DFT results

* ordered Mg0.75Zn0.25Te (space group R-3m): DFT-r2SCAN lowest zone-center optical phonon frequency (negative if imaginary) -25.37 1/cm
* Cs3O14Ta5 (space group P31m): DFT-r2SCAN average volume per atom 19.2 Å³/atom [experiment: Cs3O14Ta5 (Pbam): volume = 16.36 Å³/atom (295 K, diffraction)]
* OsPZr (space group Pnma): DFT-r2SCAN electric field gradient (EFG) Vzz at zirconium nuclei -5.07 ×10²¹ V/m², zirconium electric field gradient (EFG) asymmetry parameter 0.31, Zr NQCC (absolute value) 21.6 MHz, highest ν_NQR(Zr) 6.35 MHz, electric field gradient (EFG) Vzz at phosphorus nuclei 0.94 ×10²¹ V/m²
* cinnabar mercury(II) telluride, Mg_Hg center, 1 out of 12: HISS theoretical max. energy gap near EF 1.487 eV, theoretical highest occupied to lowest unoccupied eigenvalue gap 1.487 eV [experiment: undoped HgTe (zincblende, F-43m): band gap = 0.0 eV (298 K, zero-gap, direct)]
* As3GaIn5PSb2 (space group P1): DFT-HSE06 ΔHf -0.29 eV per atom
* amorphous Sb28Ge19Te32Se21: r²SCAN+rVV10 (remark: a learned potential made the glass; this method failed its lab check; its conductivities tend to be low) 100 K thermal conductivity by the Allen-Feldman (AF) method 0.147 W/(m K), 150 K thermal conductivity by the Allen-Feldman (AF) method 0.153 W/(m K), 200 K thermal conductivity by the Allen-Feldman (AF) method 0.156 W/(m K), 250 K thermal conductivity by the Allen-Feldman (AF) method 0.157 W/(m K), 400 K thermal conductivity by the Allen-Feldman (AF) method 0.159 W/(m K), 500 K thermal conductivity by the Allen-Feldman (AF) method 0.159 W/(m K)
* C2Hf3Sn2Zr (space group P3m1): DFT-r2SCAN ε′(633 nm) 3.4, ε″(633 nm) 16
* CuNi6Ru (space group P4/mmm): DFT-r2SCAN net magnetic moment μ 0.74 Bohr magnetons per atom
* BiInSe (space group Pnma): r²SCAN+rVV10 occupation n_5p per In atom 1.6, occupation n_4p per Se atom 4.5, DOS-weighted average of E − E_VBM over occupied Se 4p states -2.84 eV
* CInOSc (space group R-3m): DFT-HSE06 ΔHf -1.17 eV per atom
* bismuth diselenide (BiSe2) (space group C2/m), (31-2) slab, outermost layer Se, subsurface Se, Se and Bi: r²SCAN+rVV10 change in distance of the outermost Se atoms from the slab midplane on relaxation 0.06 angstrom
* amorphous C89Si11 at 3.020 g/cm³: r²SCAN+rVV10 (remark: a learned potential made the glass) phonon heat capacity Cv(100 K) in the harmonic approximation 0.0991 kJ/(kg K), phonon heat capacity Cv(150 K) in the harmonic approximation 0.233 kJ/(kg K), phonon heat capacity Cv(200 K) in the harmonic approximation 0.387 kJ/(kg K), phonon heat capacity Cv(250 K) in the harmonic approximation 0.546 kJ/(kg K), phonon heat capacity Cv(300 K) in the harmonic approximation 0.697 kJ/(kg K), phonon heat capacity Cv(400 K) in the harmonic approximation 0.957 kJ/(kg K)
* Al4Gd4O11 (space group P1): DFT-r2SCAN C45 11.5 GPa, C46 -0.6 GPa, C56 2.0 GPa
* O4Pb3Ra (space group P-62c): DFT-r2SCAN mean Bader charge on radium atoms 1.62 e, mean Bader charge on lead atoms 1.15 e, mean Bader charge on oxygen atoms -1.27 e
* Ca2LaSe4Y (space group P2/m): r²SCAN+rVV10 bulk modulus B0 66 GPa
* Ag2AlGaO4 (space group I-4): DFT-r2SCAN (remark: signs depend on the cell's orientation) 63 component of the linear electro-optic tensor r 9.59 pm/V, 41 component of the linear electro-optic tensor r 5.67 pm/V, 13 component of the linear electro-optic tensor r 0.59 pm/V, 51 component of the linear electro-optic tensor r 0.57 pm/V